According to r2SCAN, monoclinic SrRh$_2$(SeO$_3$)$_4$ in P2/m, monoclinic has a phonon cutoff frequency of 847 cm^-1, a phonon band centre of 369 cm^-1, a Debye characteristic temperature from the first moment of the phonon spectrum of 708 K, a largest gap in the vibrational density of states (VDOS) of 63 cm^-1, a zero-point energy of 68.7 meV per atom and a gravimetric heat capacity at constant volume (298 K) of 0.443 J/g·K. According to r2SCAN, CaFe2O4-type MgAl$_2$O$_4$ has a phonon cutoff frequency of 901 cm^-1, an ω$_{LO}$,max at Γ of 901 cm^-1, a phonon band centre of 459 cm^-1, a Debye characteristic temperature from the first moment of the phonon spectrum of 881 K, a largest gap in the vibrational density of states (VDOS) of 0 cm^-1 and a zero-point energy of 85.4 meV per atom. Measurements on MgAl2O4 (Fd-3m) find a Debye temperature of 863 K (298 K, from elastic constants). At the r2SCAN level, ZrSi2O6 in C2/c shows a phonon cutoff frequency of 1187 cm^-1, an ω$_{LO}$,max at Γ of 1187 cm^-1, a phonon band centre of 499 cm^-1, a Debye characteristic temperature from the first moment of the phonon spectrum of 958 K, a largest gap in the vibrational density of states (VDOS) of 16 cm^-1 and a zero-point energy of 92.8 meV per atom. According to r2SCAN, tetragonal CeFeGe$_3$ in I4mm, tetragonal has a phonon cutoff frequency of 322 cm^-1, a phonon band centre of 159 cm^-1, a Debye characteristic temperature from the first moment of the phonon spectrum of 306 K, a largest gap in the vibrational density of states (VDOS) of 43 cm^-1, a zero-point energy of 29.6 meV per atom and a gravimetric heat capacity at constant volume (298 K) of 0.284 J/g·K. According to r2SCAN+U, monoclinic AgCo(SO$_4$)$_2$ in C2/m, monoclinic (remark: has imaginary modes; may be too low, without LO-TO splitting) has a phonon cutoff frequency of 1208 cm^-1. At the r2SCAN level, rhombohedral La$_2$ZnRuO$_6$ in R-3, rhombohedral shows a phonon cutoff frequency of 688 cm^-1, a phonon band centre of 289 cm^-1, a Debye characteristic temperature from the first moment of the phonon spectrum of 554 K, a largest gap in the vibrational density of states (VDOS) of 15 cm^-1, a zero-point energy of 53.8 meV per atom and a gravimetric heat capacity at constant volume (298 K) of 0.382 J/g·K. According to r2SCAN, orthorhombic LaLuO$_3$ has a phonon cutoff frequency of 633 cm^-1, a phonon band centre of 274 cm^-1, a Debye characteristic temperature from the first moment of the phonon spectrum of 526 K, a largest gap in the vibrational density of states (VDOS) of 54 cm^-1, a zero-point energy of 51.0 meV per atom and a gravimetric heat capacity at constant volume (298 K) of 0.290 J/g·K. At the r2SCAN+rVV10 level, monoclinic Ge$_2$TeS$_2$ in Cc, monoclinic shows a phonon cutoff frequency of 417 cm^-1, an ω$_{LO}$,max at Γ of 417 cm^-1, a phonon band centre of 176 cm^-1, a Debye characteristic temperature from the first moment of the phonon spectrum of 337 K, a largest gap in the vibrational density of states (VDOS) of 45 cm^-1 and a zero-point energy of 32.7 meV per atom. According to r2SCAN, hexagonal Na$_3$Ca$_3$InP$_4$ in P6$_3$mc, hexagonal has a phonon cutoff frequency of 348 cm^-1, an ω$_{LO}$,max at Γ of 348 cm^-1, a phonon band centre of 174 cm^-1, a Debye characteristic temperature from the first moment of the phonon spectrum of 334 K, a largest gap in the vibrational density of states (VDOS) of 30 cm^-1 and a zero-point energy of 32.4 meV per atom. According to r2SCAN, Ag2Mn2TaS6 in C2/m (remark: has imaginary modes; may be too low, without LO-TO splitting) has a phonon cutoff frequency of 376 cm^-1. According to r2SCAN, monoclinic Y$_2$O$_2$(O$_2$) in C2/m, monoclinic has a phonon cutoff frequency of 897 cm^-1, a phonon band centre of 344 cm^-1, a Debye characteristic temperature from the first moment of the phonon spectrum of 661 K, a largest gap in the vibrational density of states (VDOS) of 291 cm^-1, a zero-point energy of 64.1 meV per atom and a gravimetric heat capacity at constant volume (298 K) of 0.486 J/g·K. At the r2SCAN+rVV10 level, trigonal BiI$_3$ in P-31m, trigonal shows a phonon cutoff frequency of 152 cm^-1, an ω$_{LO}$,max at Γ of 151 cm^-1, a phonon band centre of 73 cm^-1, a Debye characteristic temperature from the first moment of the phonon spectrum of 139 K, a largest gap in the vibrational density of states (VDOS) of 0 cm^-1 and a zero-point energy of 13.5 meV per atom. According to r2SCAN+rVV10, monoclinic CaSb$_2$F$_8$ in C2/m, monoclinic has a phonon cutoff frequency of 602 cm^-1 and an ω$_{LO}$,max at Γ of 602 cm^-1. According to r2SCAN, cubic Pd$_{17}$Se$_{15}$ in Pm-3m, cubic has a phonon cutoff frequency of 254 cm^-1, a phonon band centre of 148 cm^-1, a Debye characteristic temperature from the first moment of the phonon spectrum of 283 K, a largest gap in the vibrational density of states (VDOS) of 0 cm^-1, a zero-point energy of 27.4 meV per atom and a gravimetric heat capacity at constant volume (298 K) of 0.254 J/g·K. Measurements on it find a Debye temperature of 233 K (from the low-temperature heat capacity, on a polycrystal). According to r2SCAN+rVV10, orthorhombic Sn(SCN)F in Pnma, orthorhombic has a phonon cutoff frequency of 2176 cm^-1, an ω$_{LO}$,max at Γ of 2176 cm^-1, a phonon band centre of 369 cm^-1, a Debye characteristic temperature from the first moment of the phonon spectrum of 707 K, a largest gap in the vibrational density of states (VDOS) of 1242 cm^-1 and a zero-point energy of 68.6 meV per atom. At the r2SCAN level, monoclinic Na$_2$SnTeO$_6$ in P2$_1$/c, monoclinic shows a phonon cutoff frequency of 817 cm^-1, an ω$_{LO}$,max at Γ of 814 cm^-1, a phonon band centre of 353 cm^-1, a Debye characteristic temperature from the first moment of the phonon spectrum of 677 K, a largest gap in the vibrational density of states (VDOS) of 95 cm^-1 and a zero-point energy of 65.6 meV per atom. At the r2SCAN+rVV10 level, tetragonal TiP$_2$S$_8$ in P-4n2, tetragonal shows a phonon cutoff frequency of 662 cm^-1, an ω$_{LO}$,max at Γ of 662 cm^-1, a phonon band centre of 277 cm^-1, a Debye characteristic temperature from the first moment of the phonon spectrum of 531 K, a largest gap in the vibrational density of states (VDOS) of 58 cm^-1 and a zero-point energy of 51.4 meV per atom. According to r2SCAN+U, rhombohedral NiFeO$_3$ in R3, rhombohedral has a phonon cutoff frequency of 637 cm^-1, an ω$_{LO}$,max at Γ of 621 cm^-1, a phonon band centre of 366 cm^-1, a Debye characteristic temperature from the first moment of the phonon spectrum of 702 K, a largest gap in the vibrational density of states (VDOS) of 14 cm^-1 and a zero-point energy of 68.0 meV per atom. According to r2SCAN, tetragonal BaNiS$_2$ in P4/nmm, tetragonal (remark: has imaginary modes; may be too low, without LO-TO splitting) has a phonon cutoff frequency of 313 cm^-1. At the r2SCAN+rVV10 level, rhombohedral ordered Hg$_{0.2}$Cd$_{0.8}$Te in R3m, rhombohedral shows a phonon cutoff frequency of 164 cm^-1, an ω$_{LO}$,max at Γ of 164 cm^-1, a phonon band centre of 97 cm^-1, a Debye characteristic temperature from the first moment of the phonon spectrum of 187 K, a largest gap in the vibrational density of states (VDOS) of 0 cm^-1 and a zero-point energy of 18.1 meV per atom. According to r2SCAN+U, triclinic BaFe(SeO$_4$)$_2$ in P-1, triclinic has a phonon cutoff frequency of 907 cm^-1, an ω$_{LO}$,max at Γ of 902 cm^-1, a phonon band centre of 371 cm^-1, a Debye characteristic temperature from the first moment of the phonon spectrum of 711 K, a largest gap in the vibrational density of states (VDOS) of 338 cm^-1 and a zero-point energy of 68.9 meV per atom. At the r2SCAN level, tetragonal GeSi$_2$As$_4$ in I-42m, tetragonal shows a phonon cutoff frequency of 433 cm^-1, an ω$_{LO}$,max at Γ of 433 cm^-1, a phonon band centre of 212 cm^-1, a Debye characteristic temperature from the first moment of the phonon spectrum of 406 K, a largest gap in the vibrational density of states (VDOS) of 69 cm^-1 and a zero-point energy of 39.4 meV per atom. According to r2SCAN, monoclinic Ti(SeO$_3$)$_2$ in P2$_1$/c, monoclinic has a phonon cutoff frequency of 922 cm^-1, a phonon band centre of 372 cm^-1, a Debye characteristic temperature from the first moment of the phonon spectrum of 714 K, a largest gap in the vibrational density of states (VDOS) of 68 cm^-1, a zero-point energy of 69.2 meV per atom and a gravimetric heat capacity at constant volume (298 K) of 0.556 J/g·K. According to r2SCAN, monoclinic BaYF$_5$ in C2/c, monoclinic has a phonon cutoff frequency of 503 cm^-1, an ω$_{LO}$,max at Γ of 503 cm^-1, a phonon band centre of 233 cm^-1, a Debye characteristic temperature from the first moment of the phonon spectrum of 446 K, a largest gap in the vibrational density of states (VDOS) of 0 cm^-1 and a zero-point energy of 43.3 meV per atom. According to r2SCAN+rVV10, AgIn4SbSe8 in R3m (remark: may be too low, without LO-TO splitting) has a phonon cutoff frequency of 225 cm^-1. At the r2SCAN level, AgPS2 in R-3 shows a phonon cutoff frequency of 495 cm^-1, an ω$_{LO}$,max at Γ of 487 cm^-1, a phonon band centre of 208 cm^-1, a Debye characteristic temperature from the first moment of the phonon spectrum of 399 K, a largest gap in the vibrational density of states (VDOS) of 59 cm^-1 and a zero-point energy of 38.6 meV per atom. According to r2SCAN, orthorhombic TiGeSi in Cmcm, orthorhombic has a phonon cutoff frequency of 381 cm^-1, a phonon band centre of 239 cm^-1, a Debye characteristic temperature from the first moment of the phonon spectrum of 458 K, a largest gap in the vibrational density of states (VDOS) of 0 cm^-1, a zero-point energy of 44.4 meV per atom and a gravimetric heat capacity at constant volume (298 K) of 0.448 J/g·K. According to r2SCAN+U, tetragonal SrV$_4$O$_9$ in P4/n, tetragonal has a phonon cutoff frequency of 1072 cm^-1, an ω$_{LO}$,max at Γ of 1072 cm^-1, a phonon band centre of 399 cm^-1, a Debye characteristic temperature from the first moment of the phonon spectrum of 765 K, a largest gap in the vibrational density of states (VDOS) of 272 cm^-1 and a zero-point energy of 74.1 meV per atom. At the r2SCAN+rVV10 level, BaSrTe4 in P4/nbm shows a phonon cutoff frequency of 182 cm^-1, a phonon band centre of 91 cm^-1, a Debye characteristic temperature from the first moment of the phonon spectrum of 175 K, a largest gap in the vibrational density of states (VDOS) of 27 cm^-1, a zero-point energy of 17.0 meV per atom and a gravimetric heat capacity at constant volume (298 K) of 0.200 J/g·K. According to r2SCAN+U, orthorhombic Ca$_2$AgCoF$_8$ in Cmmm, orthorhombic (remark: has imaginary modes; may be too low, without LO-TO splitting) has a phonon cutoff frequency of 497 cm^-1. According to r2SCAN+rVV10, monoclinic Pb$_4$(CO$_3$)Cl$_6$·H$_2$O in P2$_1$/m, monoclinic has a phonon cutoff frequency of 3589 cm^-1 and an ω$_{LO}$,max at Γ of 3589 cm^-1. According to r2SCAN+rVV10, orthorhombic Ba$_6$P$_3$O in Cmc2$_1$, orthorhombic (remark: may be too low, without LO-TO splitting) has a phonon cutoff frequency of 324 cm^-1.